First-principles data

## silver tungsten oxide (space group Pnn2)
HSE06+D3 results
atomic volume: 13.5 Å³/atom

## SrCu4Sn2 (space group I4/mcm)
r2SCAN meta-GGA results
atomic volume: 18.5 Å³/atom

## BeMgCd2Te4 (space group P-42m)
MACE-MPA-0 (machine-learned potential) results
atomic volume: 32.3 Å³/atom

## La0.35Y0.65NbO4 (space group C2/c), random alloy
r2SCAN meta-GGA results
atomic volume: 12.9 Å³/atom

## Bi3SbSc6Te2 (space group C2)
r2SCAN meta-GGA results
atomic volume: 26.3 Å³/atom

## Hg3MgTe4 (space group P-43m)
SG4 results
atomic volume: 34.2 Å³/atom

## BrClHg2I4 (space group P1)
DFT-LDA results
atomic volume: 34.7 Å³/atom

## Al2PrSi2 (space group P-3m1)
r2SCAN meta-GGA results
atomic volume: 21.3 Å³/atom

## BeBiO5Ru (space group P-1)
r2SCAN meta-GGA results
atomic volume: 11.3 Å³/atom

## C13H10CuN2O4 (space group P21)
r²SCAN+rVV10 results
atomic volume: 9.5 Å³/atom

## vacancy-ordered double perovskite rubidium hexachlorotitanate (space group Fm-3m)
BLYP results
atomic volume: 31.8 Å³/atom
experiment: volume = 27.13 Å³/atom (diffraction)

## Al6Co4NbTa (space group I4/mmm), under biaxial strain of -1% in the (100) plane
PET-OMAD-S (machine-learned potential) results
atomic volume: 12.8 Å³/atom

## Cd2Hg2S2SeTe (space group Amm2)
r2SCAN meta-GGA results
atomic volume: 28.9 Å³/atom

## Ni2PdPt2Ru (space group P4/mmm)
PET-OMat-S (machine-learned potential) results
atomic volume: 13.7 Å³/atom

## iridium pernitride (space group P21/c), uniaxial [010] strain of +1.2%
DFT (PBEsol) results
atomic volume: 9.1 Å³/atom

## PdRu6V5 (space group Immm)
r2SCAN meta-GGA results
atomic volume: 13.6 Å³/atom

## GaIn3P4 (space group R3m)
r2SCAN meta-GGA results
atomic volume: 24.4 Å³/atom

## Mn2Ta4VW (space group P4/mmm), under biaxial strain of +1% in the (001) plane
GAM results
atomic volume: 15.6 Å³/atom

## Ti2Co (space group I4/mmm), at 2 GPa
r²SCAN+rVV10 results
atomic volume: 14.1 Å³/atom
experiment: Ti2Co (Fd-3m) at ambient pressure: volume = 12.70 Å³/atom (diffraction)

## Mg3Y (space group Pm-3m)
HSE06 hybrid DFT results
atomic volume: 25.4 Å³/atom

## CoN (space group F-43m), at 12 GPa
AM05 results
atomic volume: 8.9 Å³/atom

## Fe6In2Pb3Sn (space group Imm2), at 9 GPa
r2SCAN meta-GGA results
remark: not the ground state
atomic volume: 17.7 Å³/atom

## InGaS2Se (space group Cmc21), -2.25% uniaxial strain along [010]
r²SCAN+rVV10 results
atomic volume: 23.0 Å³/atom

## Al4GaNP4 (space group Imm2), uniaxial [001] strain of -1%
r2SCAN meta-GGA results
atomic volume: 18.2 Å³/atom

## AuMg2NNi (space group P4/mmm)
r2SCAN meta-GGA results
atomic volume: 13.7 Å³/atom

## LaCuO3 (space group R-3c), -1% biaxial strain in the (10-10) plane
PET-OMAD-S (machine-learned potential) results
atomic volume: 11.4 Å³/atom
experiment: unstrained LaCuO3 (R-3c): volume = 11.54 Å³/atom (diffraction)

## Cu3Ir2Pt (space group P-6m2)
HSE06 hybrid DFT results
atomic volume: 13.4 Å³/atom

## stannite-type CZGSe
r²SCAN+rVV10 results
atomic volume: 21.5 Å³/atom
experiment: volume = 21.73 Å³/atom (diffraction)

## GaHf4N2Zn (space group P-6m2), uniaxial [11-20] strain of +3%
r2SCAN meta-GGA results
atomic volume: 15.6 Å³/atom

## cubic spinel zinc thioaluminate
rev-vdW-DF2 results
atomic volume: 18.1 Å³/atom
experiment: volume = 17.88 Å³/atom (diffraction)

## BaMgSi (space group P63/mmc)
rMS-RPBEl results
atomic volume: 31.1 Å³/atom
experiment: BaMgSi (P4/nmm): volume = 27.88 Å³/atom (diffraction)

## BaS8V6 (space group R-3)
r2SCAN meta-GGA results
atomic volume: 19.3 Å³/atom